* IOF$_3$ [P2$_1$2$_1$2$_1$, orthorhombic]: r2SCAN+rVV10 elastic constant (C11) 25.0 GPa, elastic constant (C12) 9.5 GPa, elastic constant (C13) 11.1 GPa, elastic constant (C22) 33.8 GPa, elastic constant (C23) 16.6 GPa, elastic constant (C33) 35.7 GPa
* BaSrSbI [R3m, rhombohedral], Ge$_{\mathrm{Sb}}$ defect, substituted fraction x = 1/7: DFT-PBEsol net spin moment of the cell 1 μB, largest spin moment on one atom 0.125 μB
* wurtzite-stannite Ag$_2$HgSnS$_4$: r2SCAN+rVV10 elastic constant (C11) 73.4 GPa, elastic constant (C12) 48.8 GPa, elastic constant (C13) 44.1 GPa, elastic constant (C22) 75.0 GPa, elastic constant (C23) 51.5 GPa, elastic constant (C33) 95.3 GPa
* K$_2$CoSe$_2$ [Ibam, orthorhombic], at a temperature of 300 K: r2SCAN+rVV10 frequency below which heat is carried (50%) 34 cm-1, frequency below which heat is carried (90%) 86 cm-1
* Sc$_2$GeTe [R-3m, rhombohedral]: DFT-r2SCAN bulk modulus 72 GPa
* Ba$_2$As$_2$Se$_5$ [P2$_1$, monoclinic]: DFT-r2SCAN calculated least direct gap 1.35 eV; vs observed: band gap 1.45 eV (monoclinic Ba2As2Se5 type, powder, diffuse reflectance)
* C$_4$H$_7$I$_2$NS$_2$ [Cc, monoclinic]: r2SCAN+rVV10 formation energy -0.10 eV per atom
* zincblende BeSe, (110) facet: DFT-r2SCAN surface ionization energy 6.22 eV